At the r²SCAN level, rhombohedral Cr2LiMnO6 (space group R3, no. 146) shows a volume of 9.2 Å³ per atom.
According to r2SCAN+rVV10, monoclinic F2Ga2O10S3 (space group Cm, no. 8) has a volume of 13.7 Å³ per atom.
According to PBE+U, orthorhombic C4FeGd2 (space group Ibam, no. 72) has a volume of 13.4 Å³ per atom.
At the vdW-DF-cx level, tetragonal H2Li2Pd (space group I4/mmm, no. 139) shows a volume of 9.8 Å³ per atom.
According to PBE, tetragonal HfIrLu (space group P4/nmm, no. 129) has a volume of 22.7 Å³ per atom.
According to PBE, rhombohedral HI2Na (space group R-3m, no. 166) has a volume of 37.5 Å³ per atom.
At the r²SCAN level, cubic Cu2HPt2 (space group Fd-3m, no. 227) shows a volume of 12.3 Å³ per atom.
According to PBEsol, tetragonal WO3 (space group P4/ncc) has a volume of 13.6 Å³ per atom. In experiments on WO3 (P4/ncc), the volume is 13.74 Å³/atom (diffraction).
According to r²SCAN, monoclinic Ni2P6Pt (space group P21, no. 4) has a volume of 14.4 Å³ per atom.
According to r²SCAN, hexagonal barium oxide (space group P63/mmc, no. 194) has a volume of 20.9 Å³ per atom.
At the LDA level, TiCu2Al (space group Fm-3m) (at 4 GPa) shows a volume of 12.5 Å³ per atom. In the lab, TiCu2Al (Fm-3m) at ambient pressure shows a volume of 13.66 Å³/atom (diffraction).
According to r²SCAN, trigonal CuLiP2Th (space group P3m1, no. 156) has a volume of 19.0 Å³ per atom.